First-principles data

| Formula | Symmetry | System | observed | Functional | Result |
|---|---|---|---|---|---|
| CdZn4Te5 | P3m1 | - | - | r2SCAN+SOC | undoped Seebeck coefficient at 600 K in the density-of-states scattering model -912 uV/K; undoped Seebeck coefficient at 900 K in the density-of-states scattering model -616 uV/K |
| CuF8Zn2 | C2/m, monoclinic | - | - | DFT (r2SCAN) | Drude plasma energy ħΩ_p 1.60 eV; rms band velocity at the Fermi level 2.33 ×10⁵ m/s; ρ0λ product 46.3 ×10⁻¹⁶ Ω m²; minimum unscreened plasma frequency 0.38 eV; largest principal plasma frequency 2.24 eV; resistivity–mean free path product along the best axis 25.1 ×10⁻¹⁶ Ω m² |
| AgLiSe3SiTeZn | P1, triclinic | - | - | r2SCAN+SOC | formation enthalpy -0.6 eV/atom |
| Ta2WAl9 | Fmmm | - | - | hybrid DFT (HSE06) | density of states within about 0.4 eV of the Fermi energy 0.255 states/eV per atom |
| TiNiRh2 | P4/mmm | - | - | DFT (r2SCAN) | shear modulus 119 GPa; Young's modulus of elasticity 304 GPa |
| B7CoY3 | Cmcm, orthorhombic | - | - | DFT (r2SCAN) | average Bader volume of Y 13.7 Å³; average Bader volume of Co 10.6 Å³; average Bader volume of B 10.5 Å³ |
| F6RaRb | Pm-3, cubic | +2% uniaxial strain along [001], other dimensions held | - | PET-MAD-S 1.6 (machine-learned potential) | wavenumber of the lowest-lying optical phonon at the Brillouin zone centre (negative if imaginary) 97.42 cm-1 |
| YCrGeO5 | Pbam | - | - | r2SCAN+U | electron effective mass along b 0.80 mₑ; electron mass parallel to the c-axis 1.6 mₑ; me*[100] 1.8 mₑ |
| Mn4ScSi2 | Cmmm, orthorhombic | - | - | DFT (r2SCAN) | average Bader volume of Sc 11.3 Å³; average Bader volume of Mn 13.2 Å³; average Bader volume of Si 19.0 Å³ |
| Au2MgYZn2 | P-3m1, trigonal | - | - | DFT (r2SCAN) | unit cell dimension a 4.461 Å; lattice parameter c 6.581 Å |
| Ca3La4 | - | (101) film, about 11 Å thick ({771} on the underlying cubic axes), with Ba for the outermost Ca | - | DFT (r2SCAN) | work function φ 2.6 eV |
| Immm Li2PdO2(001) on Fm-3m PbSe(111) | - | - | - | r2SCAN+rVV10 | work of separation per unit area 0.42 J m-2; closest atomic contact across the interface 2.48 Å; dipole potential step across the interface -0.40 eV |
| Sr2CrPt3As4 | P-4m2 | - | - | DFT (r2SCAN) | largest sphere-integrated spin magnetic moment 3.42 μ_B |
| Ba2PbO4 (110) (I4/mmm) on KHgF3 (100) (Pm-3m), lattice match 4 | - | - | - | r2SCAN+rVV10 | work of separation per unit area 1.58 J m-2; closest atomic contact across the interface 2.01 Å; dipole potential step across the interface 0.168 eV |
| EuS3Zr | Pnma, orthorhombic | - | optical gap 1.09 eV (at an unstated temperature, by ultraviolet-visible-near-infrared spectroscopy) | hybrid DFT (HSE06) | calculated min. direct gap 0.95 eV |
| Pd12ScSn3 | P4/mmm, tetragonal | - | - | DFT (r2SCAN) | product of resistivity and electron mean free path along the least favourable axis 65.3 ×10⁻¹⁶ Ω m² |